Simulation summary

InBiO4 (space group P2/c) (on the lattice of YBiO4) was studied in HSE, where its calculated electronic band gap equals 0.81 eV.
C18H4I4N4S4 (space group P-1) (at 2 GPa) was studied in TASK, where its calculated electronic band gap equals 1.63 eV.
Within HSE, ScV3O9 (space group C2/c) is found to have a calculated electronic band gap of 4.21 eV.
Within HSE, orthorhombic CN (space group Pnnm) ((010) biaxial strain, ε = -3%) is found to have a calculated electronic band gap of 5.61 eV.
tetragonal HfZr4Ga (space group P4/mmm) was studied in HSE, where its calculated electronic band gap equals 0.00 eV.
Within HISS, InSbS3 (space group C2/m) is found to have a calculated electronic band gap of 2.01 eV.
orthorhombic YbAu3 (space group Pmmn) was studied in r²SCAN, where its calculated electronic band gap equals 0.00 eV.
Within HSE, orthorhombic CaAg7F12 (space group Immm) is found to have a calculated electronic band gap of 0.00 eV.
AgAuZnGeTe4 (space group I-4) (1 + 1 superlattice) was studied in HSE, where its calculated electronic band gap equals 0.44 eV.
Within GGA-PBEsol, tetragonal RuCuAl4 (space group P4/mmm) ((001) biaxial strain, ε = +1.5%) is found to have a calculated electronic band gap of 0.00 eV.
Within G0W0 with spin-orbit coupling, trigonal PtHfS4 (space group P-3m1) is found to have a calculated electronic band gap of 1.56 eV.
AgHg2InSe4 (space group Cm) was studied in HSE, where its calculated electronic band gap equals 0.20 eV.
Within HSE, tetragonal MgNiN (space group P4/mmm) is found to have a calculated electronic band gap of 0.00 eV.
orthorhombic MnRu3 (space group Pmmn) was studied in r²SCAN, where its calculated electronic band gap equals 0.00 eV.
TiMoTaO6 (space group P-31c) (-3% uniaxial strain along [11-20]) was studied in r²SCAN, where its calculated electronic band gap equals 0.53 eV.
When unstrained PdCu (Pm-3m) is measured, the band gap is 0 eV (metallic, no gap). B2 PdCu ((111) biaxial strain, ε = -1%) was studied in DFT-LDA, where its calculated electronic band gap equals 0.00 eV.
Ga2BP3 (space group Cmc21) (+1.5% uniaxial strain along [010]) was studied in HSE, where its calculated electronic band gap equals 1.69 eV.
Within HSE, cubic In3Sb5O12 (space group I-43m) is found to have a calculated electronic band gap of 3.55 eV.
Within GGA-PBEsol, In4NP3 (space group R3m) (+3% biaxial strain in the (0001) plane) is found to have a calculated electronic band gap of 0.00 eV.
monoclinic Sn2Pt2S7Te (space group Cm) was studied in r²SCAN+D3(BJ), where its calculated electronic band gap equals 0.59 eV.
The (110) surface of Au2AgAl (space group P4/mmm) (4.4 Å film) was studied in HISS, where its calculated electronic band gap equals 0.00 eV.
Experimentally, unstrained Ti3Al (P63/mmc) has a band gap of 0 eV (metallic, no gap). Within GGA-PBEsol, hexagonal Ti3Al (space group P63/mmc) ((10-10) biaxial strain, ε_∥ = +2.4%, ε_⊥ = 0) is found to have a calculated electronic band gap of 0.00 eV.
Within HSE, trigonal DyCrTeO6 (space group P-31c) (remark: 4f levels left out) is found to have a calculated electronic band gap of 4.48 eV.
monoclinic SrYCuS3 (space group P21/m) was studied in HSE, where its calculated electronic band gap equals 1.75 eV.